Calculated properties

| Formula | Symmetry | Theory | Result | experiment |
|---|---|---|---|---|
| Cu15Si4 | I-43d, No. 220 | r2SCAN | volume per atom 11.7 Å^3/atom | volume 11.99 Å³/atom (diffraction) |
| LaYMn2Si2 | P4mm, No. 99 | r2SCAN | Drude plasma frequency 1.44 eV; rms electron group velocity at E_F 1.68 ×10⁵ m/s; ρ_0 × λ 47.6 ×10⁻¹⁶ Ω m²; plasma frequency along the direction where it is lowest 1.08 eV; ħω_p (max) 1.59 eV; product of bulk resistivity and mean free path (ρ_0λ) along the optimal axis 41.2 ×10⁻¹⁶ Ω m² | - |